Crystal, Space group, System, measured, Functional, Remark, Result
tetragonal Ti3NbN4, P4/mmm, -, -, PET-OMat-S (machine-learned potential), -, E_form -1.55 eV atom⁻¹
Zn4Ge3Mo3O16, Pmc21, -, -, r²SCANh, -, theoretical energy gap 2.89 eV
tetragonal ThSiS, I4/mmm, -, -, r²SCAN, -, volume per atom 21.9 Å3/atom
tetragonal NaBF4, I4_1/amd, -, "NaBF4 (ferruccite, Cmcm): density = 2.496 g/cm³", r²SCAN+rVV10, -, crystallographic density Dx 2.76 g/cm3; E_coh 5.03 eV atom⁻¹
tetragonal HfMoSi4, P4/mmm, -, -, GGA-PBEsol, -, softest optical mode frequency at q = 0 (negative if unstable) 145.8 cm⁻¹; ab-plane electron-phonon resistivity at 300 K 16.99 μΩ cm; e-ph resistivity at 300 K (I ∥ c) 33.52 μΩ cm; λep 0.427; mean free path le of conduction electrons at 300 K 9.673 nm
hexagonal MoTiN2, P-6m2, -, -, MACE-MPA-0 (machine-learned potential), without LO-TO splitting, ω_max(Γ) 470 cm⁻¹
InGeSbO6, P312, -, -, r²SCAN, -, E_form -1.74 eV atom⁻¹
rock-salt YSe, Fm-3m, under biaxial strain of +1% in the (001) plane, unstrained YSe (Fm-3m): volume = 23.76 Å³/atom (diffraction), GGA-PBE, -, volume per atom 24.4 Å3/atom
orthorhombic LuThIr, Pnma, -, -, r²SCAN, -, crystallographic density Dx 13.48 g/cm3; ΔE vs. competing phases 7 meV per atom; E_coh 6.60 eV atom⁻¹; N(EF) 0.52 per eV per atom
Na3Hg2, P42/mnm, -, "density = 5.66 g/cm³ (Na3Hg2 type, X-ray density from lattice parameters)", r²SCAN, -, crystallographic density Dx 5.68 g/cm3; ΔE vs. competing phases -9 meV per atom; E_coh 1.06 eV atom⁻¹; N(EF) 0.35 per eV per atom
tetragonal MnBi, P4/nmm, -, "MnBi (P63/mmc): saturation moment per atom = 2.05 μB (5 K, SQUID magnetometry)", r²SCAN, -, magnetic moment per atom 2.00 μ_B/atom
orthorhombic BaCuSn2, Cmcm, -, -, r²SCAN+rVV10, -, volume per atom 26.9 Å3/atom
tetragonal Na2CdGeO4, I-4, -, -, r²SCAN, -, theoretical energy gap 2.69 eV
hexagonal MoP2, P-6m2, -, -, r²SCAN, -, E_form -0.55 eV atom⁻¹
tetragonal BeZrN2, I-42d, -, -, r²SCAN, -, E_form -1.20 eV atom⁻¹
EuGaGe, P63/mmc, -, "volume = 23.68 Å³/atom (292 K, diffraction)", r²SCAN, -, volume per atom 23.1 Å3/atom